Calculated properties

The (2-1-12) surface of SrSnTeO6 (space group P312) (ending in O over O and SrSnTeO2) was studied in r2SCAN meta-GGA, where its O surface-atom displacement along the outward normal, referenced to the slab center equals 0.20 Å.
Ge31S58Sb11 glass was studied in r2SCAN meta-GGA (remark: a learned potential made the glass), where its total dielectric constant (electronic + ionic) equals 12.794.
Within r2SCAN+rVV10 shifted to the HSE06 gap, SrRbGeCl5 (space group C2/c) is found to have a long-wavelength limit of the optical refractive index n∞ of 1.73, an optical permittivity ε_opt of 3.01, a refractive index n (λ = 589 nm) of 1.77, a Δn (long-wavelength limit) of 0.069, a birefringence at 589 nm of 0.080 and a νd of 26.
Within r2SCAN meta-GGA, Sr2YMnS5 (space group Cmc21) is found to have an average spin moment per Mn atom including induced moments of 4 μ_B.
Within r2SCAN+U, VMg2CaF8 (space group Cmmm) (at 600 K) is found to have a cubic anharmonic force as a percentage of the harmonic force at classical thermal displacements of 28, a four-phonon share of heat-carrying phonon scattering in per cent of 23 and a coherences' conductivity κC as a percentage of total lattice thermal conductivity of 19.
Li3CoB2O6 (space group P-1) was studied in r2SCAN+U, where its mean Li Bader volume equals 3.0 Å^3, its mean Co Bader volume equals 9.6 Å^3, its mean B Bader volume equals 1.5 Å^3 and its mean O Bader volume equals 15.8 Å^3.
Cr(BF4)F (space group C2/c) was studied in HSE06 hybrid DFT, where its largest unsigned sphere-projected magnetic moment among chromium sites equals 3.11 μ_B.
Within r2SCAN meta-GGA, InCo2Sc (space group Pmma) is found to have a maximum local spin magnetic moment μ_spin within a sphere of 1.90 μ_B and a relative energy of the lowest-lying non-altermagnetic spin structure (lowest altermagnet taken as zero) of -228 meV per magnetic atom.
Rb3AgMn2Br8 (space group P-3m1) was studied in r2SCAN+U+rVV10, where its Bader partial charge averaged over Rb sites equals 0.88 e, its Bader partial charge averaged over Ag sites equals 0.55 e, its Bader partial charge averaged over Mn sites equals 1.29 e and its Bader partial charge averaged over Br sites equals -0.72 e.
Within r2SCAN meta-GGA, Ir2CaGe2 (space group P4/nmm) is found to have a free-carrier plasma energy without interband screening of 4.04 eV, a smallest eigenvalue of the unscreened plasma frequency tensor of 2.19 eV, a lowest plasmon energy of 18.52 eV, a localized surface plasmon resonance quality factor −ε1/ε2 at 633 nm of 0.35, a solar absorptance of an opaque sample of 41 % and a visible light transmission (VLT) through a 10 nm film of 31 %.
AlV2Sb3 (space group P-4m2) was studied in r2SCAN meta-GGA, where its Bader partial charge averaged over V sites equals 0.74 e, its Bader partial charge averaged over Al sites equals 1.14 e and its Bader partial charge averaged over Sb sites equals -0.87 e.
SrPb2SnTe4 (space group P2/m) was studied in DFT (PBEsol), where its bulk modulus B equals 43 GPa.
L10 CuAu was studied in SevenNet-l3i5 (machine-learned potential), where its formation energy per atom equals -0.05 eV per atom. As measured, CuAu (P4/mmm) has a formation enthalpy of -18 kJ/mol (at 320 K, by liquid tin solution calorimetry).
Within r2SCAN meta-GGA, Pt3RhLa2Ge4 (space group P-4m2) is found to have a local magnetic moment on Rh of 0.35 μ_B.
Holes in GaCa3As3 (space group Pnma) was studied in r2SCAN+SOC (remark: The undoped crystal's own electrons and holes change the coefficient by 10 μV/K or more up to 10¹⁹ per cm³ at 900 K, and the second set's often at heavier doping and lower temperature too. Those values hang on the gap, and on giving electrons and holes the same relaxation time. r2SCAN usually makes a gap too narrow. HSE06 gives these bands a gap of 0.95 eV), where its thermoelectric power (TEP) at 900 K with doping of 1e+18 per cubic centimetre equals 11 μV/K, its thermoelectric power (TEP) at 900 K with doping of 1e+19 per cubic centimetre equals 363 μV/K, its thermoelectric power (TEP) at 900 K with doping of 1e+20 per cubic centimetre equals 208 μV/K and its thermoelectric power (TEP) at 900 K with doping of 1e+21 per cubic centimetre equals 79 μV/K.
Within r2SCAN meta-GGA, Mn5Nb2Ti3 (space group C2/m) is found to have a volumetric mass density of 6.65 g/cm^3, a cohesive energy of 4.37 eV per atom and a DOS at EF of 0.77 per eV per atom.
MgGeTeO6 (space group P-31c) was studied in r2SCAN meta-GGA, where its elastic constant C11 equals 332 GPa, its elastic constant C12 equals 135 GPa, its elastic constant C13 equals 58.8 GPa, its elastic constant C33 equals 173 GPa, its elastic constant C44 equals 59.9 GPa and its elastic constant C15 equals -4.4 GPa.
VNb3Ba4O12 (space group Im-3m) was studied in r2SCAN+U, where its Nb quadrupolar coupling magnitude equals 74.3 MHz, its Nb NQR frequency ν_NQR (highest line) equals 12.4 MHz and its electric field gradient (EFG) Vzz at vanadium nuclei equals 0.00 ×10²¹ V/m².
Within r2SCAN shifted to the HSE06 gap, Bi2EuO4I (space group P4/mmm) is found to have a long-wavelength limit of the optical refractive index n∞ of 2.32, an optical permittivity ε_opt of 5.38, a refractive index n (λ = 589 nm) of 2.46, a Δn (long-wavelength limit) of 0.092, a birefringence at 589 nm of 0.135 and a photon energy at which the direct absorption coefficient reaches 1 μm⁻¹ of 2.20 eV.
Within r2SCAN+rVV10 and r2SCAN, C4H8ClLiO2 (space group P2_12_12_1) is found to have an elastic constant C44 of 10.1 GPa, an elastic constant C55 of 10.3 GPa and an elastic constant C66 of 6.7 GPa.
Ga2AuZr2 (space group C2/m) was studied in r2SCAN meta-GGA, where its Zr 4d orbital occupancy per atom equals 3.0, its EF-referenced center of mass of the occupied Zr 4d partial DOS equals -1.79 eV, its Au 5d orbital occupancy per atom equals 9.4, its EF-referenced center of mass of the occupied Au 5d partial DOS equals -5.48 eV, its Ga 4s orbital occupancy per atom equals 1.1 and its EF-referenced center of mass of the occupied Ga 4s partial DOS equals -6.91 eV.
Ru2CaGe2 (space group I4/mmm) was studied in r2SCAN meta-GGA, where its Δa/a0 in percent at a ΔV/V0 of 1% equals 0.28 and its linear strain along c (%) per 1% increase in volume equals 0.43.
CdSrGe (space group Pnma) was studied in r2SCAN meta-GGA, where its volume per atom equals 25.6 Å³ per atom.
Within r2SCAN meta-GGA, TaO (space group P-62m) is found to have a net magnetic moment μ of 0.00 μB per atom.
Iron substituting for indium in hexagonal indium nitride (1 in 18) was studied in LMBJ, where its calculated largest gap near EF equals 0.739 eV and its calculated ε(lowest unoccupied) − ε(highest occupied) equals 0.739 eV. In experiments on undoped InN (wurtzite, P63mc), the band gap is 0.7 eV (298 K, approximate).
Within r2SCAN meta-GGA, In2Sc5Sb (space group I4/mcm) is found to have a Curie temperature of 152 K, a mean-field critical temperature of 224 K, a paramagnetic Curie temperature θp of 224 K and a magnon bandwidth W of 438 meV.
Cs4K3NaF8 (space group R-3m) was studied in r2SCAN shifted to the HSE06 gap, where its ordinary index no at 589 nm (E ⊥ c) equals 1.49 and its RI at 589 nm (along c) equals 1.48.
V6AgO15 (space group Cm) was studied in HSE06 hybrid DFT, where its largest unsigned sphere-projected magnetic moment among vanadium sites equals 0.35 μ_B.
Within HSE06+SOC, holes in cubic perovskite lanthanum aluminate is found to have a thermoelectric power (TEP) at 600 K with doping of 1e+18 per cubic centimetre of 808 μV/K, a thermoelectric power (TEP) at 600 K with doping of 1e+19 per cubic centimetre of 610 μV/K, a thermoelectric power (TEP) at 600 K with doping of 1e+20 per cubic centimetre of 413 μV/K and a thermoelectric power (TEP) at 600 K with doping of 1e+21 per cubic centimetre of 223 μV/K.
GaPtHo (space group Pnma) was studied in r2SCAN meta-GGA, where its volumetric mass density equals 12.44 g/cm^3, its decomposition energy (negative if stable) equals -70 meV atom⁻¹ and its DOS at EF equals 0.48 per eV per atom.
TiHf2O6 (space group Cc) was studied in HSE06 hybrid DFT, where its calculated band gap equals 4.92 eV.
Cd2Ba2As2O (space group P6_3/mmc) was studied in r2SCAN+rVV10, where its electron effective mass m* equals 0.08 mₑ.